[GW (G₀W₀@PBE)] α-boron, -3% (0001) biaxial strain: calculated electronic band gap = 1.32 eV; vs experiment: unstrained B (phase not stated): band gap 1.55 eV (298 K)
[PBEsol] rhombohedral LaBa₂SbO₆ (R3̄, no. 148): calculated electronic band gap = 4.07 eV
[PBE] rhombohedral strontium chromium ruthenium oxide Sr₂CrRuO₆ (R3̄, no. 148): calculated electronic band gap = 0.05 eV
[PBEsol] cubic magnesium copper germanide MgCu₂Ge (Fm3̄m, no. 225): calculated electronic band gap = 0.00 eV
[DD-r²SCANH with spin-orbit coupling] tetragonal HfAsO₄Cl (P4/nmm, no. 129): calculated electronic band gap = 7.79 eV
[HSE06@PBE] tetragonal BAlN₂ (P4̄m2, no. 115): calculated electronic band gap = 4.44 eV
[GLLB-SC] beta-strontium cyanamide: calculated electronic band gap = 6.43 eV
[PBE] scandium aluminum nitride Sc₂AlN₃, thin (001)-oriented layer, approximately 13 Å thick, with In on the outermost Sc sites: calculated electronic band gap = 0.38 eV
[r2SCAN] monoclinic calcium scandium oxide Ca₂ScO₃ (C2/m, no. 12): calculated electronic band gap = 0.00 eV
[r²SCAN+rVV10] triclinic ReRbN₃Cl₅ (P1̄, no. 2): calculated electronic band gap = 0.82 eV
[GW (G₀W₀@r²SCAN)] Al3RhO6 (R3), start: r²SCAN: calculated electronic band gap = 4.92 eV
[r²SCAN+rVV10] rhombohedral ordered In₀.₅Al₀.₅N (R3m, no. 160), +3% biaxial strain in (0001), no Poisson relaxation: calculated electronic band gap = 1.11 eV; vs experiment: In0.5Al0.5N (alloy, wurtzite, P63mc): optical gap 2.56 eV (film, sputtered on sapphire, degenerate n-type 10^20-10^21 cm-3, Burstein-Moss shifted)
[PBEsol] LiGa (Fd-3m), -3% biaxial strain in the (001) plane, other dimensions held: calculated electronic band gap = 0.00 eV
[r²SCAN+rVV10] TlSe-type thallium indium ditelluride: calculated electronic band gap = 0.89 eV; vs experiment: band gap 0.86 eV (indirect)
[GW (G₀W₀@PBEsol)] CuAu-ordered GaAs₀.₅P₀.₅ (P4̄m2, no. 115): calculated electronic band gap = 1.54 eV; vs experiment: GaAs0.5P0.5 (alloy, F-43m): band gap 2.0 eV (300 K)
[HSE06] orthorhombic ordered CdSe₀.₅S₀.₅ (Pmc2₁, no. 26): calculated electronic band gap = 1.79 eV